{"formula": "Gd5Po2O10Cl3", "sg": "C2/m", "xc": "DFT-r2SCAN", "cohesive energy [eV/atom]": 5.64, "density [g/cm³]": 6.92, "formation energy with spin-orbit coupling [eV/atom]": -2.744}
{"formula": "Ge1 Li2 Ra1 Se4", "sg": "I-42m", "case": "+1.6% biaxial strain parallel to (001)", "xc": "r²SCAN+D3(BJ)-ATM", "volume [Å³ per atom]": 27}
{"formula": "Cu3 Nb1 S2 Se2", "sg": "Cmm2", "xc": "DFT-r2SCAN", "band gap's slope at 300 K [meV/K]": -0.22, "band gap's zero point shift [meV]": -33, "band gap's shift at 300 K [meV]": -79, "band gap's change from 0 to 300 K [meV]": -46, "mean electronic permittivity": 6.60}
{"formula": "Ir3Ge7-type trimolybdenum heptaantimonide", "xc": "DFT-r2SCAN", "resistivity rise at 300 K [% per K]": 0.35, "resistivity at 77 K [μΩ cm]": 50, "resistivity of 8nm wire along best of three axes at 300 K [μΩ cm]": 280, "current weighted mean free path at 300 K [nm]": 1.1, "Drude lifetime at 300 K [fs]": 3.4, "electronic thermal conductivity by Wiedemann Franz at 300 K [W/(m K)]": 2.9}
{"formula": "Ag3 Ge1 Rb1 S4", "sg": "P2_1/m", "xc": "r²SCAN+rVV10 shifted to the HSE06 gap", "refractive index at 589 nm (at 4° from c)": 2.40, "refractive index at 589 nm (along b)": 2.45, "refractive index at 589 nm (nearly perpendicular to the bc plane)": 2.53}
{"formula": "ordered NiGe0.75Si0.25", "sg": "P2_1/m", "case": "(001) surface, top layer Ge, then Ni, Ni and Si", "xc": "DFT-r2SCAN", "tensile surface stress averaged over directions [N/m]": 1.0}
{"formula": "orthorhombic thulium manganite", "experiment": "ordered moment = 3.75 μB (for Mn, at 2 K, by neutron diffraction, on a powder)", "xc": "DFT-HSE06", "largest spin moment on one atom [μB]": 3.385}
{"formula": "Ca7Mg2N6", "sg": "C2/m", "case": "at 300 K", "xc": "DFT-r2SCAN", "frequency below which heat is carried (50%) [cm-1]": 85, "frequency below which heat is carried (90%) [cm-1]": 287}
{"formula": "Cr1 Se3 U1", "sg": "Pnma", "xc": "DFT-r2SCAN", "rms displacement at 298 K (Se, a) [Å]": 0.095, "rms displacement at 298 K (Se, b) [Å]": 0.093, "rms displacement at 298 K (Se, c) [Å]": 0.098}
{"formula": "Cd4 S2 Se3 Zn1", "sg": "Imm2", "xc": "PET-OMat-S (machine-learned potential)", "lowest optical phonon at the zone centre (negative if imaginary) [cm⁻¹]": 36.35}
{"formula": "Sb1 Sc4 Se2 Te1", "sg": "P2/m", "xc": "DFT-r2SCAN", "unscreened plasma energy of free electrons [eV]": 3.41, "least unscreened plasma energy over polarisations [eV]": 2.87, "lowest plasmon [eV]": 17.30, "sunlight absorbed by an opaque piece [%]": 55, "daylight through a 10 nm film [%]": 52, "width of hyperbolic range [eV]": 0.18}
{"formula": "cubic cadmium(II) fluoride", "xc": "DFT-r2SCAN", "relative energy of the rutile form [meV per atom]": 47}
{"formula": "Al1 Ga1 O4 Zn1", "sg": "Imma", "xc": "DFT-HSE06", "calculated band gap [eV]": 5.1}
{"formula": "Be2 Mg1 Te3", "sg": "Cc", "case": "T = 300 K", "xc": "r²SCAN+rVV10", "frequency below which heat is carried in 100 nm grains (50%) [cm-1]": 74, "frequency below which heat is carried in 100 nm grains (90%) [cm-1]": 114}
{"formula": "niobyl phosphate", "sg": "P4/n", "case": "T = 600 K", "xc": "DFT-r2SCAN", "cubic forces at classical thermal displacements percent of harmonic": 18, "four phonon percent of heat carrying phonons scattering": 23, "tunnelling percent of conductivity": 9}
{"formula": "Cu1 Li1 N4 P2", "sg": "Pc", "xc": "DFT-HSE06", "calculated band gap [eV]": 4.7}
{"formula": "B1 Cu2 In1 S4", "sg": "I-42m", "xc": "an optimally tuned hybrid (PBE-based)", "tuned share of exact exchange at short range [%]": 25.4, "spread of the Wannier function that it's tuned on [Å²]": 0.69}
{"formula": "P42/mnm RuO2(100) on P4/mmm NbRu(101)", "xc": "r²SCAN+rVV10", "work of separation [J/m²]": 4.76, "shortest distance across [Å]": 2.07, "contact potential [eV]": 1.32}
{"formula": "ordered K0.75Li0.25Si", "sg": "Pnma", "xc": "DFT-HSE06", "calculated least direct gap [eV]": 2.14, "calculated band gap with spin-orbit coupling [eV]": 2.14}
{"formula": "Al4 Ge1 S10 Zr1", "sg": "Amm2", "case": "-1% biaxial strain parallel to (100)", "xc": "DFT-r2SCAN", "hole mass (harmonic mean over directions) [m_e]": 0.582, "energy relative to the unstrained cell [meV/atom]": 1.832, "mean in-plane stress, positive in tension [GPa]": -1.374}
{"formula": "Mg2Ni3Ga", "sg": "R-3m", "xc": "DFT-r2SCAN", "remark": "metallic, and in good metals electrons carry most of the heat", "electronic thermal conductivity by Wiedemann Franz at 300 K [W/(m K)]": 65, "bulk over shear modulus": 1.79, "longitudinal sound speed [km/s]": 6.04, "transverse sound speed [km/s]": 3.42, "mean sound speed [km/s]": 3.80, "Debye temperature [K]": 475, "minimum lattice thermal conductivity [W/(m K)]": 1.3}
{"formula": "Ag1 F5 Pt1", "sg": "C2/c", "xc": "DFT-r2SCAN", "mean electron mass [electron masses]": 1.50}
{"formula": "Br1 Cs2 N3", "sg": "P4/mbm", "case": "free carriers (electrons)", "xc": "r²SCAN with spin–orbit coupling", "highest power factor over relaxation time (with a coefficient of at least 100 microvolt per K, 300 K) [×10¹⁰ W/(m K² s)]": 3.7, "highest power factor over relaxation time (with a coefficient of at least 100 microvolt per K, 600 K) [×10¹⁰ W/(m K² s)]": 14}
{"formula": "Ir1 O6 Te1 Zn1", "sg": "P-31c", "xc": "r²SCAN shifted to the HSE06 gap", "refractive index at long wavelengths": 2.89, "electronic permittivity": 8.37, "birefringence at long wavelengths": 0.959, "birefringence at 589 nm": 0.622, "onset of direct absorption at 1 per μm [eV]": 1.42}
{"formula": "Cs1 Ga1 Se4 Zn2", "sg": "I222", "xc": "DFT-r2SCAN", "energy of formation [eV per atom]": -0.8}
{"formula": "Cu2 Hf1 Li2 S4", "sg": "C2/m", "xc": "DFT-r2SCAN", "electron density of states mass [m_e]": 0.79, "effective density of conduction states at 300 K [per cm³]": 1.8e+19, "distance to the next conduction band [eV]": 1.71, "hole mass [m_e]": 0.94, "hole density of states mass [m_e]": 1.7, "effective density of valence states at 300 K [per cm³]": 5.7e+19}
{"formula": "Fe1 O8 Pt2 Sb1", "sg": "P2", "xc": "r²SCAN+U", "net moment [μB per atom]": 0.0}
{"formula": "Ga1 Si1 Sr1 Zn2", "sg": "I4mm", "case": "uniaxial strain ∥ [100]: +0.8%", "xc": "DFT-HSE06", "volume [Å³ per atom]": 20}
{"formula": "Mg1 Pb2 Sn2 Te5", "sg": "Imm2", "xc": "TM", "energy of formation [eV per atom]": -0.4}
{"formula": "In2SnBi2", "sg": "C2/m", "case": "Al substituting for Sn, 12.5% Al", "xc": "BEEF-vdW", "remark": "doubtful", "density of states within about 0.4 eV of the Fermi level [states/eV per atom]": 0.402}
{"formula": "α-elemental tin", "sg": "Fd-3m", "case": "uniaxial strain ∥ [110]: -2%", "experiment": "unstrained Sn (α (gray tin), Fd-3m): band gap = 0.0 eV (zero-gap)", "xc": "v2-sregTM", "calculated band gap [eV]": 0.0}
{"formula": "Be2 Te3 Zn1", "sg": "Cc", "xc": "Boltzmann equation in r²SCAN", "share of the lattice thermal conductivity that is tunnelling between modes in r2SCAN at 300 K [%]": 0.59, "ratio of the best direction's lattice thermal conductivity to the worst's at 300 K by the Boltzmann equation in r2SCAN": 1.16, "lattice thermal conductivity in its worst direction at 300 K by the Boltzmann equation in r2SCAN [W/(m K)]": 16.04, "mean width of the phonons, as a share of their frequency, in r2SCAN at 300 K [%]": 0.5, "mean lattice thermal conductivity at 300 K by the Boltzmann equation in r2SCAN [W/(m K)]": 17.45}